Simulation summary

[r2SCAN] Ta4In2O11 [R-3c, rhombohedral]: mean atomic volume = 12.6 Å³ per atom
[HSE06+D3] BaPbI2F2 [P4/nmm]: mean atomic volume = 26.1 Å³ per atom
[PBEsol] Ir3Nb [Pm-3m, cubic]: single-crystal elastic constant C44 = 270.1 GPa, VRH Poisson's ratio = 0.238, longitudinal wave velocity of the polycrystalline aggregate = 5.825 km s⁻¹, polycrystalline transverse sound velocity = 3.417 km s⁻¹, Debye characteristic temperature from elastic data = 461.1 K
[PBE] CsLuCdTe3 [Cmcm]: D_calc = 5.79 g/cc, signed distance to the hull of all other phases (positive above) = -8 meV/atom, E_coh per atom = 3.19 eV per atom [observed: density = 6.106 g/cm³ (orthorhombic, calculated from X-ray cell)]
[r²SCAN+rVV10] PbCs2GeI6 [Fm-3m, cubic]: net magnetic moment μ = 0.00 μB/atom
[r²SCAN] WSe2:Ta ([Ta] = 10^20.6 cm⁻³, growth temperature 950 °C, anion share 0.9): common logarithm of the number of holes per cubic centimeter = 20.60, acceptor level above the valence band maximum = 0.0911 eV, log10 of the solubility limit in cm⁻³ = 20.67, dopant supersaturation = -0.0413 eV
[r²SCAN+rVV10] Cu4Na3Se4 [C2/m, monoclinic]: optical transmission window width above the lowest-energy plasmon = 0.04 eV, width of the hyperbolic energy window = 1.24 eV, chroma in the L*a*b* color space = 1, lightness index L* = 53, a* (CIE 1976 L*a*b*) = -1, b* (yellowness/blueness) = 1
[r2SCAN] Pt5TaSi [P4/mmm, tetragonal]: D_calc = 18.09 g/cc, signed distance to the hull of all other phases (positive above) = 29 meV/atom, E_coh per atom = 6.60 eV per atom, D(E_F) = 0.61 per eV per atom
[r²SCAN+rVV10] Re2EuO8 [P-3m1, trigonal]: D_calc = 6.19 g/cc, signed distance to the hull of all other phases (positive above) = -7 meV/atom, E_coh per atom = 5.90 eV per atom
[the Wannier-Mott model (on r²SCAN's masses and permittivity)] Ga2Te3 [Cc]: Wannier-Mott exciton radius = 39.7 Å, Wannier–Mott exciton Rydberg energy Ry* = 0.018 eV
[PBEsol] InBAs2 [R3m, rhombohedral]: D_calc = 5.602 g/cc, average nearest-neighbor distance ⟨d_NN⟩ = 2.224 Å, lattice constant a = 3.799 Å, unit-cell edge length c = 19.60 Å, ⟨d_NN⟩ (In site, 4-fold coordination) = 2.550 Å
[r2SCAN] CdTlAs [P3m1]: formation energy per atom = -0.07 eV per atom
[HSE06] rock-salt AgBr [Fm-3m], at 6 GPa: computed energy gap = 1.87 eV [observed: AgBr (Fm-3m) at ambient pressure: band gap = 2.8 eV (probably optical gap)]
[PBEsol] zincblende gallium monophosphide [F-43m, cubic], +1.5% biaxial strain parallel to (001): VRH Poisson's ratio = 0.230, longitudinal wave velocity of the polycrystalline aggregate = 6.009 km s⁻¹, polycrystalline transverse sound velocity = 3.559 km s⁻¹, Debye characteristic temperature from elastic data = 429.2 K [observed: unstrained GaP (F-43m): longitudinal speed of sound = 6.32 km/s (298 K), transverse speed of sound = 3.75 km/s; unstrained GaP (sphalerite, F-43m): Debye temperature = 446 K; unstrained GaP (zincblende, F-43m): Poisson's ratio = 0.307]
[r2SCAN] Fe3Na2O4N [P21, monoclinic]: formation energy per atom = -1.38 eV per atom
[PBEsol] ordered PbSe0.8Te0.2 [R-3m, rhombohedral]: Voigt–Reuss–Hill shear modulus = 29.55 GPa, isotropic Young's modulus in the Voigt–Reuss–Hill (VRH) scheme = 74.49 GPa, single-crystal elastic constant C11 = 89.75 GPa, single-crystal elastic constant C12 = 25.66 GPa, single-crystal elastic constant C13 = 40.46 GPa
[PBEsol] tetragonal lanthanum carbide, -1% biaxial strain parallel to (001): mean atomic volume = 16.2 Å³ per atom [observed: unstrained LaC2 (I4/mmm): volume = 16.95 Å³/atom (diffraction)]
[PW91] ordered Sc0.5In0.5N [R-3m, rhombohedral]: hole eff. mass (directional harmonic avg.) = 0.421 mₑ
[PBEsol] ordered Ga0.25Al0.75As [P3m1, trigonal]: hole eff. mass (directional harmonic avg.) = 0.210 mₑ
[r2SCAN] TaTiB [Fmmm, orthorhombic]: D_calc = 10.13 g/cc, E_coh per atom = 6.83 eV per atom, D(E_F) = 0.427 per eV per atom
[HSE06] RhMgSeCl3 [P21/m, monoclinic]: computed energy gap = 2.34 eV
[r2SCAN] FeMo2O12S2 [P-1, triclinic]: D_calc = 3.36 g/cc, signed distance to the hull of all other phases (positive above) = 54 meV/atom, E_coh per atom = 4.97 eV per atom
[r2SCAN] barium orthotellurate [C2/c, monoclinic]: net magnetic moment μ = 0.00 μB/atom
[r2SCAN] YbCdPb [P63mc]: computed energy gap = 0.00 eV
[r2SCAN] lithium borofluoride [C2221, orthorhombic]: ε_inf = 1.64, min. optical phonon freq. (Γ point) = 33 1/cm, highest Γ-point phonon frequency including LO–TO splitting = 1178 1/cm
[r2SCAN] rubidium iron tetrafluoride [P4/mmm, tetragonal]: bulk modulus B = 56 GPa
[PBEsol] NiAs-type CuSn [P63/mmc, hexagonal], -2% axial strain in the [0001] direction: phonon-limited basal-plane resistivity at 300 K = 4.943 uOhm cm, phonon-limited resistivity along the c axis at 300 K = 6.635 uOhm cm, dimensionless electron–phonon coupling λ_el-ph = 0.323, mean free path of electrons at 300 K = 17.20 nm
[PBEsol, harmonic] NdRe6Si2 [I4/mmm]: lowest zone-centre optic phonon wavenumber calculated with PBEsol (negative when imaginary) = 105 1/cm, PBEsol wavenumber of the highest mode at q = 0 with no LO-TO correction = 424 1/cm, lowest cell-doubling zone-boundary phonon frequency from PBEsol (imaginary frequencies given as negative) = 45 1/cm, PBEsol frequency of the most unstable phonon mode (negative, or 0 if no mode is unstable) = 0 1/cm, PBEsol highest phonon frequency ω_max = 430 1/cm, ⟨ω_ph⟩ from PBEsol = 189 1/cm
[r²SCAN+rVV10] chromous sulfide [R-3, rhombohedral]: D_calc = 3.68 g/cc, signed distance to the hull of all other phases (positive above) = 135 meV/atom, E_coh per atom = 4.18 eV per atom [observed: CrS (phase not stated): density = 4.1 g/cm³, cohesive energy = 824 kJ/mol (heats of formation)]
[r2SCAN] Ni2NbSn [Fm-3m]: D_calc = 9.40 g/cc, E_coh per atom = 4.95 eV per atom, D(E_F) = 0.51 per eV per atom [observed: density = 9.34 g/cm³ (AlCu2Mn type, powder, X-ray density)]
[a learned potential, which relaxed it where DFT didn't] TiLuN2 [R-3m, rhombohedral]: equilibrium volume predicted by a machine-learned interatomic potential = 11.13 Å³ per atom, ΔE_f (MLIP-only relaxation) = -1.823 eV per atom, distance to the convex hull for the structure optimised solely with a machine-learnt potential = 98 meV/atom
[r2SCAN] Li2LaSiN3 [C2/m]: maximum eigenvalue of the hole effective-mass tensor = 2.79 mₑ, vertical energy spacing from the valence band edge to the next band below = 0.68 eV, minimum energy separation to the next conduction band for states near the CBM = 0.42 eV, minimum splitting between the top two valence bands near the VBM = 0.59 eV, energy separation between the CBM and the opposite-spin conduction band edge = 0.00 eV, splitting between the spin-up and spin-down valence band maxima = 0.00 eV